With Eliashberg theory (on r2SCAN's linear response, with PBEsol's spin-orbit correction), we obtain for PtRhTe3 (R-3m) a γ (r2SCAN, with SOC correction if any) of 10.95 mJ/(mol K²), a superconducting transition temperature from anisotropic Eliashberg theory in r2SCAN, including any correction for spin-orbit coupling of 2.6 K, an electron-phonon coupling constant λ of 0.71, a Tc (isotropic Migdal–Eliashberg) of 2.4 K, a r2SCAN London penetration depth λL in the clean limit, including any SOC correction of 66 nm and a clean-limit coherence length (r2SCAN, with any SOC correction) of 168 nm.
Calculations on F on S's site in Sr2SnS4 (Ama2) (site 4b at 0.25 0.07 0.81) with r2SCAN+rVV10 with HSE06 band edges yield a PL band width W(300 K) for hole capture by the -1 state of 0.51 eV.
With HSE06 hybrid DFT, we obtain for rhombohedral Pb4AlSb3O13 (R3m) a calculated minimum vertical gap between the valence and conduction bands of 2.95 eV, a calculated band gap with SOC of 2.08 eV and a calculated lowest direct energy gap with spin–orbit effects of 2.82 eV.
Calculations on monoclinic Hf3Cu2Zn4 (C2/m) with r2SCAN meta-GGA yield a lightness (L*) of 77, an a* value of 1, a b* coordinate in CIELAB colour space of 9 and a chroma C* of 9.
Calculations on monoclinic AuSe (C2/m) with HSE06 hybrid DFT yield a calculated monolayer bandgap Eg of 1.83 eV.
Calculations on cubic CeMgZn2 (Fm-3m) with r2SCAN meta-GGA yield a mean atomic volume of 21.1 Å3/atom. In experiments on it, the volume is 21.77 Å³/atom (295 K, diffraction).
With r2SCAN meta-GGA, we obtain for RbIrF5 (C2/c) a Néel temperature of 3.2 K, a T_MFA of 4.7 K, a Weiss constant θ of -5.1 K, a magnon bandwidth of 2.5 meV, a spin-wave velocity vsw (maximum) of 1.1 km s⁻¹ and a lowest spin-wave speed c_min of 0.85 km s⁻¹.
With r2SCAN+rVV10 with HSE06 band edges, we obtain for GaGeTe(0001) covered by CaIn2P2(0001) a barrier height for holes going from CaIn2P2 to GaGeTe of 0.263 eV and a barrier height for electrons going from GaGeTe to CaIn2P2 of 0.601 eV.
Calculations on orthorhombic Sr2CuGe3 (Fmmm) with r2SCAN meta-GGA yield a bulk modulus B of 58 GPa.
With SG4, we obtain for silicon at the gallium position (SiGa) in trigonal In3GaAs4 (P3m1) (1 out of 4) a calculated occupied-unoccupied gap of 0.000 eV.
With r2SCAN meta-GGA, we obtain for tetragonal Y5Pd2Te (I4/mcm) a reflectance dip wavelength of 420 nm and a reflectance at the dip of 31 %.
Calculations on VO2(R) (-1.2% uniaxial strain parallel to [110]) with HSE06 hybrid DFT yield a largest local magnetic moment (spin contribution) of 1.024 Bohr magnetons.
Calculations on tetragonal Hf2Cd (001) (I4/mmm) (outermost layer Hf, subsurface Hf) with r2SCAN meta-GGA yield a work function φ of 4.15 eV.
With r2SCAN meta-GGA, we obtain for orthorhombic RhZn5 (011) (Immm) (outermost layer a half layer of Zn, subsurface Zn and Zn) a work function φ of 4.47 eV.
Calculations on orthorhombic Nb2CoPt5 (Amm2) with r2SCAN meta-GGA yield a plasma frequency of 2.21 eV, an rms band velocity at the Fermi level of 2.71 ×10⁵ m/s, an interconnect figure of merit ρλ of 30.6 ×10⁻¹⁶ Ω m², an ωp,min of 1.82 eV, a largest principal value of ωp of 2.68 eV and a ρ0λ along the best axis of 21.4 ×10⁻¹⁶ Ω m².
Calculations on monoclinic SrCuSbSe3 (P21/m) with r2SCAN+rVV10 shifted to the HSE06 gap yield a refractive index n (λ → ∞) of 3.11, a high-frequency dielectric constant ε∞ of 9.64, an index of refraction n for 589 nm light of 3.72, a static electronic birefringence of 0.136, a 589 nm birefringence of 0.372 and a threshold energy for direct absorption of 1 per micrometer of 1.89 eV.
With r2SCAN+SOC, we obtain for monoclinic RuAsTe (P21/c) (remark: The undoped crystal's own electrons and holes change the coefficient by 10 μV/K or more up to 10¹⁹ per cm³ at 900 K, and the second set's often at heavier doping and lower temperature too. Those values hang on the gap, and on giving electrons and holes the same relaxation time. r2SCAN usually makes a gap too narrow. HSE06 gives these bands a gap of 1.60 eV) a S (undoped, 600 K) of -281 uV/K and a S (undoped, 900 K) of -250 uV/K.
With r2SCAN+rVV10, we obtain for glassy silicon boron calcium barium oxynitride (Si0.59B0.3Ca0.06Ba0.05O1.539N0.134) (remark: a learned potential made the glass) a volumetric mass density of 2.553 g/cm^3, a Young modulus of 59.872 GPa, an average cation coordination number of 4.027, an average bond length of 1.781 Å and a formation energy relative to the pure elements of -2.723 eV/atom.
Calculations on SrAgZn2Al (Imm2) with r2SCAN meta-GGA yield a free-carrier plasma energy without interband screening of 5.81 eV, a minimum principal-axis bare plasma energy ħω_p,min of 5.13 eV, a lowest bulk plasmon energy of 10.34 eV, a quasi-static Q_LSPR (−ε1/ε2) at 633 nm of 0.77, a solar absorptance αs (opaque) of 29 % and a daylight transmittance of a 10 nm film of 28 %.
With r2SCAN+rVV10, we obtain for amorphous Ta80Y14Al6 oxide (remark: a learned potential made the glass) a density d of 7.19 g/cm^3.
With r2SCAN+rVV10, we obtain for cubic Fr2LiSbCl6 (Fm-3m) a ΔE(VB1–VB2) of 1.13 eV.
With r2SCAN meta-GGA, we obtain for orthorhombic La5In2Ga (Pbam) a shear modulus G of 21.8 GPa, a Young modulus of 55.9 GPa, a lateral contraction ratio ν of 0.28, a ρ_calc of 6.48 g/cm^3, an inverse volume compressibility of 41.2 GPa and a universal anisotropy index A^U of 0.51.
Calculations on LiRb2TeF (P4/mmm) with r2SCAN meta-GGA yield a directional harmonic mean hole mass ⟨1/mh*⟩⁻¹ of 0.549 mₑ.
Calculations on Pd8PtAl2 (C2/m) with r2SCAN meta-GGA yield a D(EF) with spin-orbit interaction of 0.57 per eV per atom.